- δ-AuSn, (21-30)-oriented surface: r2SCAN work function φ 4.38 eV
- 56.8HfO2–37.9SiO2–5.3Al2O3 glass (mol%): r²SCAN+rVV10 (remark: a learned potential made the glass) 300 K min. thermal conductivity (Cahill-Pohl) 0.94 W/(m·K), high-temperature amorphous limit of thermal conductivity (Cahill–Pohl) 1.0 W/(m·K), longitudinal elastic wave speed 4.84 km/s, transverse acoustic velocity 2.68 km/s
- zinc-blende InP [F-43m], -0.75% biaxial strain in the (110) plane: PBEsol atomic volume 25.2 Å3/atom [experimental value: unstrained InP (F-43m): volume 25.41 Å³/atom (diffraction)]
- bismuth indium selenide (BiInSe3) [R3m], at 300 K: r²SCAN+rVV10 lattice thermal conductivity along the a axis within a single 100 nm grain 1.0 W/(m·K), b-axis lattice thermal conductivity of a single 100 nm grain 1.0 W/(m·K), phonon thermal conductivity in the c direction inside one 100 nm grain 0.27 W/(m·K)
- ordered MgSe0.75S0.25 [Pmn21]: r²SCAN+rVV10 and r²SCAN elastic tensor component C11 78.9 GPa, elastic tensor component C12 44.9 GPa, elastic tensor component C13 38.2 GPa, elastic tensor component C22 78.7 GPa, elastic tensor component C23 38.2 GPa, elastic tensor component C33 79.5 GPa
- MoRu3 [P63/mmc]: r2SCAN calculated E_gap 0.00 eV
- potassium silver antimonide (K3Ag3Sb2) [R-3m]: r²SCAN+SOC formation enthalpy -0.43 eV/atom
- 4H-ZnS [P63mc], started as P63mc: r2SCAN static dielectric constant κ 8.5 [experimental value: ZnS (phase not stated): static permittivity 8.32]
- Pb2Cd2SSe3 [Pm]: rev-vdW-DF2 lowest optical-branch frequency at the BZ center (negative for an imaginary mode) 33.40 cm⁻¹
- yttrium scandium selenide (YScSe3) [Imm2]: r²SCAN+rVV10 conduction-band density-of-states effective mass 0.60 m_e, NC (300 K) 1.2e+19 per cm³, splitting between the lowest and second-lowest conduction bands 0.93 eV, mh 0.45 m_e, effective hole mass for density of states calculations 0.48 m_e, 300 K effective density of valence-band states NV 8.3e+18 per cm³
- intermetallic ZrVW [Imma]: r2SCAN absolute value of the spin moment μS at the V site (SOC included) 0.35 μ_B
- rubidium mercury tin selenide (Rb2HgSnSe4) [I-42m]: r²SCAN+rVV10 rigidity modulus 14 GPa, Young modulus 35 GPa
- CsBa2W2ReO12 [C2/c]: r2SCAN mass density 5.89 g/cm³, decomposition energy ΔEd (compound minus competing phases) 16 meV atom⁻¹, cohesive energy (E_coh) 6.05 eV/atom
- galena (PbS) [Fm-3m], holes: HSE06 with spin–orbit coupling S (900 K, doping 1e+18 cm⁻³) 45 μV K⁻¹, S (900 K, doping 1e+19 cm⁻³) 228 μV K⁻¹, S (900 K, doping 1e+20 cm⁻³) 160 μV K⁻¹
- intermetallic ScFeGa5 [P4/mmm]: r2SCAN (remark: metallic, and in good metals electrons carry most of the heat) Pugh's ratio B/G 1.66, longitudinal speed of sound 5.02 km/s, transverse sound velocity 2.90 km/s, average sound speed v_avg 3.22 km/s, Debye temperature 379 K, glass limit of κ_lat 0.94 W/(m·K)
- SrLaFeSnO6 [Pc]: r²SCAN+U abs(CQ) for La 54.5 MHz, frequency of the uppermost La NQR line 11.6 MHz, electric field gradient Vzz at Fe 0.36 ×10²¹ V/m², Fe-site field-gradient asymmetry parameter 0.65, electric field gradient Vzz at Sn 0.94 ×10²¹ V/m², Sn-site field-gradient asymmetry parameter 0.68
- GdS2 [P21/c]: r²SCAN shifted to the HSE06 gap calculated absorption onset relative to the band gap 1.17 eV, direct absorption onset at α = 10 μm⁻¹ 2.47 eV, 589 nm absorption coefficient due to k-conserving transitions 0.048 per μm, ideal solar cell efficiency for a 0.5 μm thick absorber with direct absorption only 6.8 %
- Ti2PtGe2 [C2/m]: r2SCAN ħω_p (intraband, unscreened) 2.33 eV, minimum unscreened plasma energy over polarizations 2.14 eV, lowest plasmon excitation energy 18.43 eV, absorptance averaged over the solar spectrum in the opaque limit 45 %, daylight transmission at 10 nm thickness 23 %, spectral extent of optical hyperbolicity 0.00 eV
- scandium iridium selenide (Sc7Ir2Se2) [Imm2], Mössbauer hyperfine parameters of 193Ir: r2SCAN Ir IS vs. Ir metal 2.61 mm/s
- rubidium calcium thulium bromide (RbCaTmBr6) [P-31c]: r²SCAN+rVV10 VB1–VB2 splitting 0.00 eV
- intermetallic CrMn2Fe5 [I4/mmm]: r2SCAN dip position in the reflection spectrum 450 nm, reflectivity at the dip wavelength 50 %
- Ag2TiSiO5 [P4/nmm]: r2SCAN upper limit of the phonon spectrum 1009 cm⁻¹, highest Γ-point LO phonon wavenumber 1009 cm⁻¹, phonon band center 366 cm⁻¹, Debye temp. (from avg. phonon frequency) 703 K, width of the widest forbidden frequency range between phonon bands 189 cm⁻¹, zero-point energy 68.1 meV atom⁻¹
- strontium indium fluoride (Sr3In2F12) [P4/mbm]: r2SCAN mean Sr Bader volume 16.2 Å³, mean In Bader volume 10.3 Å³, mean F Bader volume 13.1 Å³
- Ni3Pt2Au [P4/mmm]: r2SCAN L* 85, a* value 1, b* coordinate in CIELAB colour space 5, chroma in the CIE L*a*b* colour space 5
- Zr6PdBi2 [P-62m]: r2SCAN bulk modulus B 114 GPa
- potassium niobium chloride (KNb2Cl11) [P-1]: r²SCAN+rVV10 in-plane effective electron mass m*e,∥ 1.5 m_e, conduction-band density-of-states effective mass 2.8 m_e, NC (300 K) 1.2e+20 per cm³, splitting between the lowest and second-lowest conduction bands 0.01 eV, mh 5.0 m_e, intralayer hole effective mass 3.4 m_e
- Sr3TeS2 [Immm], F_Te center, in the growth that favours it most: r²SCAN+rVV10 with HSE06 band edges ΔEf(q = +1) with the Fermi energy at the VBM -1.55 eV, ΔEf(q = 0) with the Fermi energy at the VBM 0.70 eV
- fluorite-type PtAl2 [Fm-3m]: r2SCAN formation enthalpy -0.97 eV/atom [experimental value: formation enthalpy -252 kJ/mol (quoted from the de Boer and Pretorius compilations)]
- Zn5Te4Se [P21]: r2SCAN mass density 5.57 g/cm³, decomposition energy ΔEd (compound minus competing phases) 14 meV atom⁻¹, cohesive energy (E_coh) 2.51 eV/atom
- Y4C2SbP [P-6m2]: PBEsol bulk modulus B 94 GPa
- silver rhenium chloride (Ag3ReCl8) [C222]: r²SCAN+rVV10 absolute value of the spin moment μS at the Re site (SOC included) 1.59 μ_B, total spin magnetization with SOC 2.19 μB per formula unit
- PdGeSbO6 [C2/c]: r2SCAN number of 4d electrons per palladium atom in filled states 8.1, barycentre of the filled part of the Pd 4d band referenced to the valence band edge Ev -3.14 eV, number of 4s electrons per germanium atom in filled states 0.6, barycentre of the filled part of the Ge 4s band referenced to the valence band edge Ev -8.62 eV, number of 4p electrons per germanium atom in filled states 0.9, barycentre of the filled part of the Ge 4p band referenced to the valence band edge Ev -5.53 eV